DFT results

crystal  symmetry  theory  magnetization due to electron spin [T]  experiment
PtPd2Co4  Cmmm  r2SCAN+SOC  1.12  -
CoFe4B2P  I4/mcm  r2SCAN+SOC  1.44  CoFe4B2P (alloy, tetragonal Cr5B3 type, I4/mcm): saturation moment per atom = 0.8387 μB (5 K, SQUID magnetometry)